Simulation summary

Calculations on Fe₂ZnGeO₆ (space group R3, rhombohedral) with r²SCAN+U yield a V/N of 10 Å^3/atom. Calculations on AuAgF₄ (space group I4/mcm, tetragonal) with hybrid DFT (HSE06) yield a V/N of 16 Å^3/atom. When it is measured, the volume is 15.12 Å³/atom (diffraction). With r²SCAN+rVV10, we obtain for PbBiO2Br (space group P4/mmm) a V/N of 20 Å^3/atom. With DFT (r2SCAN), we obtain for L10 PdPt (space group P4/mmm) a V/N of 15 Å^3/atom. Calculations on cubic perovskite CsHgF3 (space group Pm-3m) with optB88-vdW yield a V/N of 20 Å^3/atom. Experimentally, CsHgF3 (Pm-3m) has a volume of 19.09 Å³/atom (diffraction). With r²SCAN+rVV10, we obtain for RhZr₂ (space group I4/mmm, tetragonal) a V/N of 19 Å^3/atom. With DFT-PBE, we obtain for SnAgCu₂ (space group P-6m2, hexagonal) a V/N of 18 Å^3/atom. With DFT (r2SCAN), we obtain for PaThC₂ (space group R-3m, rhombohedral) a V/N of 18 Å^3/atom. Calculations on δ-SnAu (space group P6₃/mmc, hexagonal) (-0.8% biaxial strain parallel to (11-20)) with DFT-PBE yield a V/N of 24 Å^3/atom. In the lab, unstrained SnAu (P63/mmc) shows a volume of 22.35 Å³/atom (diffraction). With DFT-PBEsol, we obtain for Zr₂Be₂Mg₃N₆ (space group R-3m, rhombohedral) a V/N of 10 Å^3/atom. Calculations on W (space group Im-3m) with DFT-PBEsol yield a V/N of 16 Å^3/atom. Experimentally, it has a volume of 15.85 Å³/atom (diffraction). Calculations on FeTlS₂ (space group P4₂/mmc, tetragonal) with r²SCAN+rVV10 yield a V/N of 22 Å^3/atom. In the lab, FeTlS2 (C2/m) shows a volume of 23.69 Å³/atom (diffraction). With r²SCAN+rVV10, we obtain for PbGeTe₂ (space group R-3m, rhombohedral) a V/N of 30 Å^3/atom. With r²SCAN+rVV10, we obtain for Bi6O4S5 (space group I4/mmm) a V/N of 20 Å^3/atom. Calculations on NbZrN₂ (space group R-3m, rhombohedral) with DFT (r2SCAN) yield a V/N of 11 Å^3/atom. Calculations on Ni₃Mg₂P (space group R-3m, rhombohedral) with SevenNet-0 (machine-learned potential) yield a V/N of 13 Å^3/atom. With r²SCAN+rVV10, we obtain for AuLiSe (space group Cmme, orthorhombic) a V/N of 21 Å^3/atom. Calculations on CoF₂ (space group P-3m1, trigonal) with r²SCAN+U yield a V/N of 13 Å^3/atom. When CoF2 (P42/mnm) is measured, the volume is 11.68 Å³/atom (diffraction). Calculations on Al₂CuNi (space group P4/mmm, tetragonal) with DFT (LDA) yield a V/N of 12 Å^3/atom. With r²SCAN+rVV10, we obtain for PtK₂P₂ (space group Cmcm, orthorhombic) a V/N of 26 Å^3/atom. With DFT (r2SCAN), we obtain for HfK₂Cl₆ (space group P2₁/c, monoclinic) a V/N of 29 Å^3/atom. With DFT-PBE, we obtain for Co₅Y₄ (space group Amm2, orthorhombic) a V/N of 19 Å^3/atom. Calculations on Hf6CuAu (space group Pm-3) with DFT (r2SCAN) yield a V/N of 20 Å^3/atom. With r²SCAN+U, we obtain for FeF₂ (space group C2/m, monoclinic) a V/N of 13 Å^3/atom. Experiment gives FeF2 (P42/mnm) a volume of 12.17 Å³/atom (diffraction).